First-principles data

- NbSeSCl$_2$ (C2/m): r²SCAN+rVV10 magnetization M 0.0 μ_B/atom
- NiMoP(20-21) slab (P-62m), treated as non-magnetic: r2SCAN specific surface energy 2.1 J/m2
- InCsCl$_3$ (I4/m): HSEsol V/N 31 Å3/atom
- ordered BaTe$_{0.75}$S$_{0.25}$ (Pm-3m): HSE06 calculated VBM–CBM gap 2.4 eV
- rock-salt lead(II) telluride (Fm-3m): r2SCAN V/N 35 Å3/atom [observed: volume = 29.18 Å³/atom (diffraction)]
- Ga$_2$GeTe (Aem2): r2SCAN V/N 27 Å3/atom
- SnCuYSe$_3$ (Ama2): BEEF-vdW directional harmonic mean hole mass ⟨1/m$_h$*⟩⁻¹ 0.860 m0
- CuPtYGe$_2$ (I-4m2): r2SCAN bulk modulus 126 GPa
- AlI$_3$ (aluminum triiodide) (P2$_1$/c): HSE06+D3 calculated minimum direct band gap 3.97 eV
- YNbO$_4$(22-1) [C2/c]/ZrSe$_2$(0001) [P-3m1] heterojunction: r²SCAN+rVV10 with HSE06 band edges valence-band offset (YNbO$_4$ minus ZrSe$_2$) -2.64 eV, conduction-band offset (YNbO$_4$ minus ZrSe$_2$) 1.70 eV
- GaSc$_3$C (Pm-3m), electron carriers: HSE06 with spin–orbit coupling thermoelectric power at 900 K and a carrier density of 1e+18 cm⁻³ -11 uV/K, thermoelectric power at 900 K and a carrier density of 1e+19 cm⁻³ -13 uV/K, thermoelectric power at 900 K and a carrier density of 1e+20 cm⁻³ -33 uV/K, thermoelectric power at 900 K and a carrier density of 1e+21 cm⁻³ -83 uV/K
- Ni$_6$Rh$_3$V$_2$Ta (C2/m): HSE06 V/N 12 Å3/atom